Calculated properties

[PET-MAD-S 1.6 (machine-learned potential)] ZnHg2MgTe4 (R3m): V/N = 26.9 A^3/atom
[r2SCAN+rVV10] PdC6N4H8Cl2 (P-1): V/N = 10.9 A^3/atom [experimental value: volume 11.53 Å³/atom (100 K, diffraction)]
[r²SCAN] CsK2Au3As2 (R-3m): V/N = 29.2 A^3/atom
[r²SCAN] Bi2MoSc6 (P-62m): V/N = 23.7 A^3/atom
[GGA-PBEsol] rhodium aluminide (P4/mmm): V/N = 13.1 A^3/atom
[r²SCAN] NiCoZr2Si2 (Pmc21): V/N = 14.7 A^3/atom
[GGA-PBEsol] hexagonal zirconium(II) oxide, under uniaxial strain of +1.6% in the [1-100] direction: V/N = 12.7 A^3/atom [experimental value: unstrained ZrO (Fm-3m): volume 12.33 Å³/atom (diffraction)]
[r2SCAN+rVV10] Cs2TeBr2F4 (I4/mmm): V/N = 30.4 A^3/atom
[rVV10] Sn2FeC6P6 (P-31m): V/N = 22.0 A^3/atom
[HSE] Al4Ru3Ni3Te2 (P-4m2): V/N = 16.4 A^3/atom
[r2SCAN+rVV10] BeIBr (Ima2): V/N = 30.6 A^3/atom
[LDA] CaSbS3 (R-3): V/N = 24.5 A^3/atom
[r²SCAN] Au2ZrAl (Fm-3m): V/N = 18.1 A^3/atom
[MACE-MPA-0 (machine-learned potential)] Al5Ni4Nb (P4/mmm): V/N = 12.9 A^3/atom
[r²SCAN] barium aluminum niobate (Fm-3m): V/N = 12.7 A^3/atom
[optB88-vdW] Re5Si (Cmmm): V/N = 14.7 A^3/atom
[optB86b-vdW] Pt4Cu (I4/m): V/N = 14.7 A^3/atom
[GGA-PBEsol] ordered Mg0.5Zn0.5S (R3m): V/N = 20.8 A^3/atom
[r2SCAN+rVV10] YKCs2Cl6 (P21/c): V/N = 33.7 A^3/atom
[r2SCAN+rVV10] BiCs5H2 (Cmcm): V/N = 43.9 A^3/atom
[r²SCAN] MoTi2N3 (Immm): V/N = 9.7 A^3/atom
[r2SCAN+U] ZnMn3O4 (P-43m): V/N = 12.9 A^3/atom
[LDA] ZnCuAu2 (P4/mmm): V/N = 14.4 A^3/atom
[GGA-PBEsol] Ti2Zr4BSb2 (Amm2), biaxially strained by +1% in the (100) plane: V/N = 18.9 A^3/atom